Calculated properties

1. Ac2CuO4 [I4/mmm, no. 139]: r2SCAN calculated Eg 0.83 eV
2. Y2CuGe2O8 [Cm, no. 8]: r2SCAN calculated Eg 1.70 eV
3. Li4TiTcO6 [C2]: HSE06 calculated Eg 3.11 eV
4. AgIn2PS2 [I-4m2, no. 119]: PBEsol+D3(BJ) calculated Eg 0.15 eV
5. GeSi5 [C222], -1.5% biaxial strain in the (001) plane: PBE0 calculated Eg 1.47 eV
6. C4H14CdCl4N2 [P2_1/c, no. 14]: r2SCAN+rVV10 calculated Eg 4.12 eV
7. HfZr3C4 [Pm-3m, no. 221]: HSE06 calculated Eg 0.00 eV
8. columbite-type zinc metavanadate: HSE06 calculated Eg 3.49 eV; vs observed: ZnV2O6 (C2/m): band gap 2.09 eV (powder, diffuse reflectance)
9. magnesium telluride (MgTe) [P4_2/mnm, no. 136], at 4 GPa: PBEsol calculated Eg 0.46 eV; vs observed: MgTe (zincblende, F-43m) at ambient pressure: band gap 3.4 eV (direct, low temperature)
10. Ti5GaSn3 [P6_3/mcm, no. 193]: r2SCAN calculated Eg 0.00 eV
11. AuSiP [R3m, no. 160]: DD-RSH-CAM with spin-orbit coupling calculated Eg 1.23 eV
12. Sr2CaBN3 [P4/mmm]: r2SCANh calculated Eg 1.78 eV
13. Sr3RuC4 [C2/m, no. 12]: r2SCAN calculated Eg 0.00 eV
14. AuTlCl4 [C2/m, no. 12], on the lattice of AuTlBr4: mTASK calculated Eg 2.37 eV
15. Fr2LiTlCl6 [Fm-3m]: HSE06 calculated Eg 2.86 eV
16. Mg8AlSn7As16 [I-4, no. 82]: HSEsol calculated Eg 0.00 eV
17. RbVMoO6 [Pnma, no. 62]: r2SCAN calculated Eg 3.27 eV
18. PtAuBi2 [P-3m1, no. 164]: HSE06 calculated Eg 0.00 eV
19. C6H5IO [P2_12_12_1, no. 19]: HSE06 calculated Eg 4.48 eV
20. K2Zn3SiAs4 [C222, no. 21]: r2SCAN calculated Eg 0.59 eV
21. In2Al3PAs4 [I-4m2, no. 119]: HSE06 calculated Eg 1.79 eV
22. LiZnSBr [P3m1, no. 156], on the lattice of LiCdSBr: MS2 calculated Eg 2.14 eV
23. C10H18O6 [P2_1/c, no. 14]: HSE06 calculated Eg 7.44 eV
24. LaNi5P2 [Immm]: r2SCAN calculated Eg 0.00 eV